At the r²SCAN+rVV10 level, Bi8SnSe [I4] shows a width of the hyperbolic range of photon energy of 0.49 eV, a chroma C* of 1, a lightness L* of 92, a redness a* of 0.00, a yellowness b* of 1 and a share of sunlight that a flat surface absorbs of 21 %. At the r²SCAN+rVV10 level, the (101) facet of Pb4AgO4Cl [P4/n] (Pb-terminated, with Pb beneath, from the bulk band edges) shows a surface electron affinity of 2.50 eV. At the DFT (r2SCAN) level, Sn2NiMg8 [Immm] shows a field gradient Vzz (Ni) of -1.73 ×10²¹ V/m², a field gradient's asymmetry (Ni) of 0.93, a quadrupole coupling size (Ni) of 6.78 MHz and a highest NQR line (Ni) of 3.85 MHz. At the DFT (r2SCAN) level, CuNi6Ta [P-6m2] shows a states at the Fermi level per eV per atom of its element (Ta 5d) of 0.17, a states at the Fermi level per eV per atom of its element (Ni 3d) of 0.73 and a states at the Fermi level per eV per atom of its element (Cu 3d) of 0.20. At the r²SCAN+rVV10 level, skippenite (Bi2TeSe2) shows a rms displacement at 298 K (Bi, c) of 0.131 Å, a rms displacement at 298 K (Bi, perpendicular to c) of 0.112 Å, a rms displacement at 298 K (Te, c) of 0.110 Å, a rms displacement at 298 K (Te, perpendicular to c) of 0.103 Å, a rms displacement at 298 K (Se, c) of 0.114 Å and a rms displacement at 298 K (Se, perpendicular to c) of 0.113 Å. According to DFT (r2SCAN), TiZr2Cr2O12 [Pbcn] has a bulk modulus of 37 GPa. At the DFT (r2SCAN) level, Mg2BN2Cl [Pbca] shows a volume of 14.2 Å³ per atom. Measurements on Mg2BN2Cl (Pbca) find a volume of 14.26 Å³/atom (diffraction). According to DFT (r2SCAN), arsenopyrite-type RhP2 [P21/c] (T/K = 300) has a frequency below which heat is carried (50%) of 96 cm-1 and a frequency below which heat is carried (90%) of 189 cm-1. At the r²SCAN+rVV10 level, NbCs2Se2S [C2/m] shows a mean electron mass of 1.70 electron masses. At the DFT (r2SCAN) level, Sc4YN5 [I4/m] shows a net moment of 0.00 μB per atom. At the r²SCAN+rVV10 level, C10H6CaN4O4 [I41/amd] shows a quadrupole coupling size (O) of 8.24 MHz, a highest NQR line (O) of 2.40 MHz, a field gradient Vzz (N) of -9.14 ×10²¹ V/m², a field gradient's asymmetry (N) of 0.32, a quadrupole coupling size (N) of 4.52 MHz and a highest NQR line (N) of 3.75 MHz. According to TPSS, AgSn2Se3 [Immm] (+2% biaxial strain in the (001) plane, other dimensions held) has a calculated band gap of 0.00 eV. According to DFT (PBEsol), a neutral Sb vacancy (site 1 of 2) in weberite Sr2Sb2O7 (supercell of 44 atoms) has a net spin moment of the cell of 5 μB. According to HSE06 + spin-orbit coupling, AlAs0.875P0.125/In0.125Al0.3125Ga0.5625As0.6875P0.3125 on GaAs(001) has an electron barrier from the first layer into the second of 0.262 eV, a hole barrier from the first layer into the second of -0.323 eV, a calculated first layer's gap of 1.974 eV and a calculated second layer's gap of 1.912 eV. According to r²SCAN+rVV10, Ge3Sb4 [Pm] has a calculated band gap of 0.00 eV. According to DFT (r2SCAN), FeBi2O6 [P42/mnm] has a Curie temperature of 173 K, a mean field temperature of 230 K, a Curie Weiss temperature of 230 K and a magnon bandwidth of 42 meV. According to DFT (r2SCAN), ZrInCoSe3 [Cmcm] has a mean spins with what they induce (Co) of 1.92 μB. According to hybrid DFT (HSE06), Ni5Ta [Cmmm] (remark: without LO-TO splitting) has a top optical phonon of 268 cm⁻¹. At the r²SCAN+rVV10 with HSE06 band edges level, P4/nmm WO3(001) on Fd-3m MgIn2S4(100) shows a valence offset (film less substrate) of -1.28 eV and a conduction offset (film less substrate) of -2.35 eV. According to r²SCAN+U, NbCoLaCaO6 [Pc] has a distance to the next valence band of its spin of 0.00 eV. According to DFT (PBEsol), Ta2InYO8 [P2] has a volume of 12.4 Å³ per atom. According to HSE06+BSE, ordered K0.75Na0.25NbO3 [Im-3m] has a binding energy of the lowest direct exciton of 0.359 eV. At the LDA+U level, WFeO4Cl [Pmmn] (+−+− spin arrangement) shows a largest spin moment on one atom of 3.829 μB and an energy relative to the parallel start of -7.770 meV per Fe atom. At the hybrid DFT (HSE06) level, Sn2AgCa3 [P4/mmm] shows a lowest optical phonon at the zone centre (negative if imaginary) of 55.33 cm⁻¹. According to hybrid DFT (HSE06), ordered TaTiGe0.5Si0.5 [P4mm] has an energy of formation of -0.58 eV per atom. At the hybrid DFT (HSE06) level, NaGeCO7P [P21/m] shows a calculated least direct gap of 6.44 eV and a calculated band gap with spin-orbit coupling of 6.38 eV. According to DFT (r2SCAN), the (010) facet of Ni2FeBa2N2 [Cmce] (Ba-terminated, with NiN beneath) has a surface energy of 0.50 J/m². According to r²SCAN+U, FeZnSiO4 [Cmcm] has an energy of formation of -2.24 eV per atom. According to DFT (r2SCAN), ordered Ga0.75Al0.25N [Pmn21] has a calculated band gap of 2.99 eV. When Ga0.75Al0.25N (alloy, amorphous) is measured, the optical gap is 4.1 eV (film, from transmission cutoff near 300 nm, UV-visible transmission). According to r²SCAN+DMFT at 600 K with a fixed double counting, Fe5Mn [F-43m] (double counting: fixed, bands: r2scan, kelvin: 600) has a magnetic ions' share of the states at the poorer edge of the gap by DMFT, taken as 0 if there is no gap or a wide band sets it of 0.00 % and a mean lasting moment of the Mn atoms by DMFT of 3.26 μB. At the DFT (r2SCAN) level, the 155Gd Mössbauer spectrum of Gd5Si3C [P63/mcm] shows a mean isomer shift against a source in SmPd3 of 0.36 mm/s. At the PET-OMAD-S (machine-learned potential) level, ordered Mg0.2Cd0.8Te [I-4m2] shows a lowest optical phonon at the zone centre (negative if imaginary) of 27.78 cm⁻¹.